KPtNpS$_{3}$ [Cmcm] by DFT (r2SCAN) -> net magnetic moment μ 0.00 Bohr magnetons per atom
K3MoN3 [Cmcm] by DFT (r2SCAN) -> heat of formation -0.53 eV atom⁻¹
Sr$_{4}$TaSbN$_{2}$O$_{6}$ [Amm2] by DFT (LDA) (remark: doubtful: it includes the strain energy of another functional's geometry) -> heat of formation -2.53 eV atom⁻¹
Pb$_{3}$ZnSTe$_{3}$ [R3m], on the lattice of Hg3ZnSTe3 by DFT (PBEsol) -> min. optical phonon freq. at Γ (imag. as negative) -49.29 cm⁻¹
Sc$_{2}$Ni$_{2}$SnTe (113) [P$\bar{4}$m2], no spin by r²SCAN+rVV10 -> surface energy γ 1.71 J/m^2
InGa$_{4}$P$_{5}$ [I$\bar{4}$m2], on the lattice of InGa4As5 by DFT (r2SCAN) -> min. optical phonon freq. at Γ (imag. as negative) 65.86 cm⁻¹
Sc6SbTe2 [Pnma] by DFT (r2SCAN) -> scandium 3d occupation number per atom 2.0, Sc 3d-band center vs. E$_{F}$ (occupied states) -1.48 eV, antimony 5s occupation number per atom 1.5, Sb 5s-band center vs. E$_{F}$ (occupied states) -10.24 eV, antimony 5p occupation number per atom 4.0, Sb 5p-band center vs. E$_{F}$ (occupied states) -3.46 eV
BaPdP$_{2}$O$_{7}$ [Pnma] by r²SCAN shifted to the HSE06 gap -> refractive index n (λ → ∞) 1.75, high-frequency dielectric constant ε$_{∞}$ 3.08, index of refraction at 589 nm 1.79, zero-frequency electronic birefringence Δn(0) 0.075, refractive-index anisotropy at 589 nm 0.086, optical absorption edge at 1 μm⁻¹ (direct transitions only) 4.74 eV
Ag$_{2}$MgSnTe$_{4}$ [I$\bar{4}$2m] by r²SCAN+rVV10 and r²SCAN -> longitudinal piezoelectric e constant maximised over direction 0.11 C/m², piezoelectric coefficient d$_{33}$ maximized over crystal orientation 3.2 pC/N, highest shear-mode piezoelectric charge coefficient 5.8 pC/N, magnitude of the hydrostatic piezoelectric coefficient d$_{h}$ 0.0 pC/N, maximum longitudinal piezoelectric voltage coefficient g$_{33}$* 31.5 mV m/N, maximum thickness-mode electromechanical coupling coefficient k_t² 0.2 %
Cs2Cu2PdBr6 [C2/m] by r²SCAN+rVV10 -> average Bader charge of Cs 0.84 e, average Bader charge of Cu 0.53 e, average Bader charge of Pd 0.37 e, average Bader charge of Br -0.52 e
LaPtIn$_{4}$ [Cmcm] by DFT (r2SCAN) -> abs. cross section per particle volume (small sphere in water, 400–700 nm) 15 μm²/μm³, abs. cross section per particle volume (small sphere in water, 700–1350 nm) 4.3 μm²/μm³
C$_{15}$H$_{8}$O$_{4}$ [P$\bar{1}$] by hybrid DFT (HSE06) -> calculated E$_{gap}$ 2.34 eV
Cu$_{2}$Fe$_{3}$V(PO$_{4}$)$_{6}$ [P1] by r²SCAN+U -> E_above_hull 49 meV atom⁻¹, ρ$_{calc}$ 3.54 g cm⁻³
AgNiF$_{5}$ [C2/c] by r²SCAN+U -> C11 126 GPa, C12 -8.5 GPa, C13 33.2 GPa, C22 126 GPa, C23 -8.1 GPa, C33 107 GPa
NaTeF$_{5}$ (sodium pentafluorotellurate(IV)) [Pbcm] by derived from diffusion Monte Carlo on cohesion (with LDA's fixed nodes) and from the RPA on formation and cohesion (on r²SCAN's orbitals) -> RPA underestimation of the cohesive energy 0.11 eV atom⁻¹
NaWN$_{2}$ [P6$_{3}$/mmc] by rev-vdW-DF2 -> calculated E$_{gap}$ 0.00 eV
MnNi$_{2}$Zn$_{2}$ [C2/m] by DFT (r2SCAN) -> saturation magnetization 0.81 T, spin polarization of the density of states at the Fermi level -6 %
Mg$_{2}$Ir$_{2}$Si$_{3}$ [C2/m] by DFT (r2SCAN) -> cell volume per atom 15.6 Å³/atom
Al$_{2}$SnI$_{8}$ [C2/m] by r²SCAN+rVV10 -> shallow-donor binding energy in the hydrogenic effective-mass approximation 246.88 meV, hydrogenic donor radius 4.5 Å, ε$_{static}$ (point-charge screening) 7.0
Ba$_{3}$TaAs$_{3}$O [Pnma] by r²SCAN+rVV10 -> vibrational Helmholtz free energy at 50 K 28 meV atom⁻¹, vibrational Helmholtz free energy at 100 K 22 meV atom⁻¹, vibrational Helmholtz free energy at 200 K -3 meV atom⁻¹, vibrational Helmholtz free energy at 298 K -38 meV atom⁻¹, vibrational Helmholtz free energy at 600 K -190 meV atom⁻¹, vibrational Helmholtz free energy at 1000 K -451 meV atom⁻¹
V$_{4}$Pt$_{5}$Zn [P4/mmm] by DFT (r2SCAN) -> net magnetic moment μ 0.00 Bohr magnetons per atom
Ga$_{2}$Al$_{3}$P$_{4}$As [Imm2], at 8 GPa by RS-DDH -> calculated lowest direct bandgap 2.153 eV
Ga$_{4}$As$_{3}$P [P$\bar{4}$3m] by DFT (r2SCAN) -> pressure coefficient dω/dp of the highest optical phonon 6.3 cm-1/GPa, Grüneisen constant of the highest-frequency vibration 1.41, lowest mode Grüneisen constant from 50 cm-1 upwards -1.0, bulk modulus (K) 76 GPa
Rb4Fe2S5 [P-1] by r²SCAN+rVV10 -> calculated E$_{gap}$ 1.29 eV
CrB (chromium monoboride) [Pnma] by DFT (r2SCAN) -> cell volume per atom 8.4 Å³/atom; vs experimental value: CrB (Cmcm): volume = 8.55 Å³/atom (diffraction)
CsTl$_{2}$AgBr$_{4}$ [Cmcm] by r²SCAN+rVV10 -> calculated E$_{g}$^dir 2.78 eV, calculated band gap with SOC 2.61 eV
WFePd$_{4}$ [P4/mmm] by DFT (r2SCAN) -> heat of formation -0.09 eV atom⁻¹
AsSe2 [P21] by r²SCAN+rVV10 -> net magnetic moment μ 0.00 Bohr magnetons per atom
amorphous niobium tellurium oxide (Nb$_{0.64}$Te$_{0.36}$O$_{2.32}$) by r²SCAN+rVV10 (remark: a learned potential made the glass) -> volumetric mass density 4.737 g cm⁻³, elastic modulus (E) 64.1 GPa, average cation coordination 5.05, mean bond distance 1.958 Å, formation energy per atom -2.28 eV atom⁻¹
Sc$_{3}$TiPt$_{12}$ [P4/mmm] by DFT (r2SCAN) -> real dielectric function ε$_{1}$(633 nm) 17, imaginary part of the dielectric constant at a wavelength of 633 nm 31
BaNi2Al9 [P6/mmm] by DFT (r2SCAN) -> modulus of elasticity in shear 52.8 GPa, elastic modulus (E) 131 GPa, Poisson ratio 0.24, ρ$_{calc}$ 3.86 g cm⁻³, K 85.9 GPa, universal anisotropy 0.24; vs experimental value: density = 3.8 g/cm³ (single crystal, measured density)
YScS3 [Pnma] by DFT (r2SCAN) -> EFG V$_{zz}$ (Y) 4.54 ×10²¹ V/m², η$_{Q}$(Y) 0.07, EFG V$_{zz}$ (Sc) 2.08 ×10²¹ V/m², η$_{Q}$(Sc) 0.18, Sc NQCC (absolute value) 11.1 MHz, highest Sc NQR frequency 2.37 MHz